First-principles data

With r2SCAN meta-GGA, we obtain for Ti4Nb4Rh (space group I4/mmm) a lattice constant a of 9.730 Å, a c of 3.203 Å, a D_calc of 7.293 g/cc, a mean nearest-neighbour distance of 2.746 Å and a minimum nearest-neighbour distance of 2.709 Å.
Calculations on BiSeBr (space group P3m1) with HSE06+D3 yield a computed minimum direct energy gap of 1.994 eV and a median energy of optical transitions of 4.887 eV. When BiSeBr (Pnma) is measured, the smallest direct gap is 1.54 eV (film, room-temperature photoluminescence peak).
With r2SCAN meta-GGA, we obtain for Sr2SnGe2 (space group Cmmm) a strontium electric field gradient (Vzz) of 2.55 ×10²¹ V/m², an EFG asymmetry (Sr) of 0.47, a size of the Sr NMR quadrupolar coupling CQ of 18.8 MHz, a Sr NQR frequency ν_NQR (highest line) of 3.08 MHz, a tin electric field gradient (Vzz) of -23.3 ×10²¹ V/m² and an EFG asymmetry (Sn) of 0.77.
With r2SCAN meta-GGA, we obtain for Ca2InAlS5 (space group Cmc21) a high-frequency dielectric constant of 5.51, an ionic dielectric constant ε_ion of 10.6, a refr. index of 2.35, an optical anisotropy Δn of 0.045, a below-bandgap Fresnel reflectance of 0.162 and an electronic polarisability of 27.9 Å³ per formula unit.
Calculations on BaTa2O6 (space group P-31m) with r2SCAN meta-GGA yield a single-crystal elastic constant C11 of 228 GPa, a single-crystal elastic constant C12 of 122 GPa, a single-crystal elastic constant C13 of 50.7 GPa, a single-crystal elastic constant C33 of 94.7 GPa, a single-crystal elastic constant C44 of 30.9 GPa and a single-crystal elastic constant C15 of 16.7 GPa.
Calculations on ZrSb4O12 (space group I4/mmm) with r2SCAN meta-GGA yield a shortest Sb–O bond length of 1.93 Å and a shortest Zr–O bond length of 2.24 Å.
With r2SCAN+rVV10, we obtain for SrCaSb (space group I4/mmm) a vibrational Helmholtz free energy at 50 K of 21 meV atom⁻¹, a vibrational Helmholtz free energy at 100 K of 15 meV atom⁻¹, a vibrational Helmholtz free energy at 200 K of -12 meV atom⁻¹, a vibrational Helmholtz free energy at 298 K of -50 meV atom⁻¹, a vibrational Helmholtz free energy at 600 K of -210 meV atom⁻¹ and a vibrational Helmholtz free energy at 1000 K of -483 meV atom⁻¹.
Calculations on V2Co3Ni3 (space group Pmmm) with r2SCAN + SOC yield a m_orb(V) for M ∥ b of -0.015 Bohr magnetons and an orbital moment μL of V for spins parallel to the a axis of -0.014 Bohr magnetons.